Measured properties

Experiments find that Pb5(AsO4)3Cl (mimetite, P63/m, Z = 2) has a volume of the conventional unit cell of 675.6 Å³.

Experiment gives C4H2N (P21/c, Z = 8, 296 K, diffraction) a volume of the conventional unit cell of 595.7 Å³.

Experiment gives Cs2UMo2O10 (Pbca, Z = 8, diffraction) a volume of the conventional unit cell of 2372 Å³.

Experiments find that LiBH4 (hexagonal, P63mc, Z = 2, 408 K, synchrotron X-ray diffraction) has a volume of the conventional unit cell of 110 Å³.

Experiment gives Ba3SnO (antiperovskite, Pm-3m, Z = 1) a volume of the conventional unit cell of 161.7 Å³.

Experiments find that Rh (fcc, Fm-3m, 4 atoms per cell, 298 K) has a volume of the conventional unit cell of 54.87 Å³.

Experiments find that Na3AsS4 (P-421c, 16 atoms per cell, 298 K, powder XRD) has a volume of the conventional unit cell of 354 Å³.

Experiments find that K2Nb5O9 (P4/mmm, Z = 1, X-ray diffraction) has a volume of the conventional unit cell of 207.2 Å³.

Experiments find that MoC (fcc, Fm-3m, 8 atoms per cell) has a volume of the conventional unit cell of 78.46 Å³.

Experiment gives Ti2GeC (H-phase, P63/mmc, Z = 2, X-ray diffraction) a volume of the conventional unit cell of 106.2 Å³.

Experiments find that BaO (face-centred cubic, Fm-3m, Z = 4) has a volume of the conventional unit cell of 168.5 Å³.

Experiments find that HoVO4 (I41/amd, 24 atoms per cell, diffraction) has a volume of the conventional unit cell of 319.1 Å³.

Experiments find that PrNi2P2 (I4/mmm, Z = 2) has a volume of the conventional unit cell of 148.3 Å³.

Experiment gives Se (grey hexagonal, P3121, 3 atoms per cell) a volume of the conventional unit cell of 81.85 Å³.

Experiment gives GdPd3 (Pm-3m, Z = 1, diffraction) a volume of the conventional unit cell of 67.92 Å³.

Experiments find that CeSbPt5 (R-3, hexagonal axes, 42 atoms per cell, 293 K, diffraction) has a volume of the conventional unit cell of 771.4 Å³.

Experiments find that Fe3Ge (P63/mmc, 8 atoms per cell) has a volume of the conventional unit cell of 98.01 Å³.

Experiments find that CeAuSb (YPtAs-type hexagonal, P63/mmc, 12 atoms per cell, 298 K, synchrotron powder XRD) has a volume of the conventional unit cell of 306.7 Å³.

Experiment gives FeF3 (Fd-3m, Z = 16, diffraction) a volume of the conventional unit cell of 1101 Å³.

Experiments find that CuCrO4 (CrVO4 structure type, orthorhombic, Cmcm, 24 atoms per cell, 300 K, Cmcm setting, x-ray powder diffraction) has a volume of the conventional unit cell of 287.4 Å³.

Experiment gives C13H8I2O (Ccc2, 96 atoms per cell, 295 K, diffraction) a volume of the conventional unit cell of 1267 Å³.

Experiment gives EuFe2As2 (Fmmm, 20 atoms per cell, diffraction) a volume of the conventional unit cell of 368.3 Å³.

Experiment gives Na6Mo10O33 (P-1, 49 atoms per cell, diffraction) a volume of the conventional unit cell of 663.4 Å³.

Experiment gives SiO2 (P3121, 9 atoms per cell, diffraction) a volume of the conventional unit cell of 113 Å³.

Experiments find that TlSbF4 (P21/c, 24 atoms per cell, diffraction) has a volume of the conventional unit cell of 433 Å³.

Experiment gives CuH8C5O5 (P21/c, 76 atoms per cell, 294 K, diffraction) a volume of the conventional unit cell of 674.4 Å³.

Experiment gives Mn15Si26 (I-42d, Z = 4, diffraction) a volume of the conventional unit cell of 1998 Å³.

Experiments find that Ba2V2ZnO8 (P21/c, 52 atoms per cell, diffraction) has a volume of the conventional unit cell of 786.1 Å³.

Experiments find that Si2H2O3 (R-3, hexagonal axes, 84 atoms per cell, 29 K, diffraction) has a volume of the conventional unit cell of 1075 Å³.

Experiments find that EuTl2 (P63/mmc, 6 atoms per cell, diffraction) has a volume of the conventional unit cell of 174.8 Å³.

Experiments find that K3NdAs2S8 (C2/c, Z = 4, 180 K, diffraction) has a volume of the conventional unit cell of 1544 Å³.

Experiment gives Mo9Se11 (P63/m, 40 atoms per cell, 293 K, diffraction) a volume of the conventional unit cell of 931.7 Å³.